Simulation summary

rhombohedral S1 Te1 W1 in No. 160; DFT-PBE; calculated direct band gap: 1.660 eV
rhombohedral barium mercury oxide BaHgO$_2$ in No. 166, under biaxial strain of -1% in the (0001) plane; PBE0@PBE; calculated direct band gap: 4.930 eV
NaNbS2 in P63/mmc; GW (G0W0 from PBEsol); calculated direct band gap: 1.833 eV
cubic hafnium platinum silicide HfPtSi in No. 216, under biaxial strain of -0.75% in the (111) plane; PBE0@PBE; calculated direct band gap: 3.369 eV
rhombohedral scandium aluminum oxide ScAlO$_3$ in No. 161; r²SCAN0; calculated direct band gap: 7.912 eV
HfTe2, sheet; HSEsol (remark: doubtful: the gap is so narrow that the bands may be crossed or inverted); calculated direct band gap: 1.062 eV
Ge2SSe in P21/m, sheet, 2 layers; HSE06@PBE; calculated direct band gap: 1.836 eV; vs experiment: bulk Ge2SSe (alloy, Pnma): smallest direct gap 1.38 eV (polarised absorption and photoreflectance)
rock-salt SrO in No. 225, 6 GPa; PBE0@PBE; calculated direct band gap: 5.765 eV; vs experiment: SrO (Fm-3m): smallest direct gap 5.79 eV (at X, at an unstated temperature, by optical measurements, on a single crystal)
cubic potassium palladium chloride K$_2$PdCl$_6$(111) surface in No. 225, d$_{slab}$ = 11.5 Å; DFT (r2SCAN); calculated direct band gap: 1.544 eV
cubic sodium hydride NaH in No. 225, 6 GPa; PBE0@PBE; calculated direct band gap: 6.984 eV
trigonal C3 Si2 Ti1 in No. 156, under biaxial strain of +0.75% in the (0001) plane; hybrid DFT (HSE06); calculated direct band gap: 2.152 eV
cubic K$_3$Sb; HSE06@PBE; calculated direct band gap: 1.545 eV; vs experiment: band gap 1.4 eV (cubic, p-type photocathode)
tetragonal strontium gallium tantalum oxide Sr$_2$GaTaO$_6$ in No. 87, under biaxial strain of -1% in the (001) plane; DFT (LDA); calculated direct band gap: 4.032 eV
rock-salt LiCl, under biaxial strain of +1.5% in the (110) plane; DFT (LDA); calculated direct band gap: 5.923 eV; vs experiment: unstrained LiCl (NaCl structure, Fm-3m): band gap 9.4 eV
tetragonal ordered Sc$_{0.5}$Al$_{0.5}$N in No. 123, under uniaxial strain of +2.4% in the [110] direction; GW (G0W0 from PBE); calculated direct band gap: 1.733 eV
S2 Se2 Sn1 Zr1, ultrathin sheet; hybrid DFT (HSE06) (remark: doubtful: the gap is so narrow that the bands may be crossed or inverted); calculated direct band gap: 0.902 eV
Rb2NaBiF6 in P4/mmm, on the lattice of Cs2NaBiF6; HSE06@PBE; calculated direct band gap: 4.516 eV
LiI in P63mc, +4.5% shear strain between [11-20] and [0001]; GW (G0W0 from PBE) (remark: doubtful: the cells may differ in a second way, such as a distortion that only some of them made, so their differences needn't come from the stated change); calculated direct band gap: 6.270 eV; vs experiment: LiI (P63mc): optical gap 6.12 eV (film, exciton spectrum)
trigonal ordered Ga$_{0.5}$Al$_{0.5}$N in No. 156; HSE06@PBE; calculated direct band gap: 4.071 eV
2H-SiC; revPBE; calculated direct band gap: 3.933 eV; vs experiment: SiC (3C, F-43m): smallest direct gap 6.0 eV (298 K)
tetragonal F1 I1 Pb1 in No. 129; HSE06@PBE; calculated direct band gap: 2.621 eV
YPtSb in F-43m; TASK; calculated direct band gap: 0.542 eV; vs experiment: band gap 0.16 eV (high-temperature resistivity)
tetragonal tin silicide SnSi$_5$ in No. 119; HSE06@PBE; calculated direct band gap: 0.845 eV
B1 PbS, 1 GPa; GW (G0W0 from PBEsol); calculated direct band gap: 0.537 eV; vs experiment: PbS (rocksalt, Fm-3m) at ambient pressure: smallest direct gap 0.41 eV (300 K, direct)
2H-SnS2 in P-3m1, -1% uniaxial strain along [1-100]; r²SCAN+D3(BJ); calculated direct band gap: 2.203 eV; vs experiment: unstrained SnS2 (CdI2 type, P-3m1): smallest direct gap 2.88 eV (single crystal, forbidden direct transitions, optical absorption)
wurtzite ZnO, under biaxial strain of +2.4% in the (0001) plane; HSE06@PBE; calculated direct band gap: 2.554 eV; vs experiment: unstrained ZnO (wurtzite, P63mc): band gap 3.2 eV
SnGeSe4 in I-4, -0.75% biaxial strain in the (001) plane; MS2; calculated direct band gap: 1.897 eV
monoclinic magnesium cadmium zinc oxide Mg$_3$CdZn$_4$O$_8$ in No. 6; HSE06@PBE; calculated direct band gap: 3.139 eV
tetragonal sodium lithium palladium hydride NaLiPdH$_4$ in No. 119; DFT (LDA); calculated direct band gap: 2.164 eV
rhombohedral Ge1 Sb2 Te4 in No. 160, ultrathin sheet, number of layers: 2; r²SCAN+rVV10 (remark: doubtful: the gap is so narrow that the bands may be crossed or inverted); calculated direct band gap: 0.060 eV
monoclinic ordered Sn$_{0.5}$Si$_{0.5}$O$_2$ in No. 9; HSE06@PBE; calculated direct band gap: 4.917 eV
alpha-quartz SiO2 in P3221; HSE06@PBE; calculated direct band gap: 7.834 eV; vs experiment: SiO2 (P42/mnm): optical gap 8.75 eV (single crystal, 290 K, optical absorption threshold)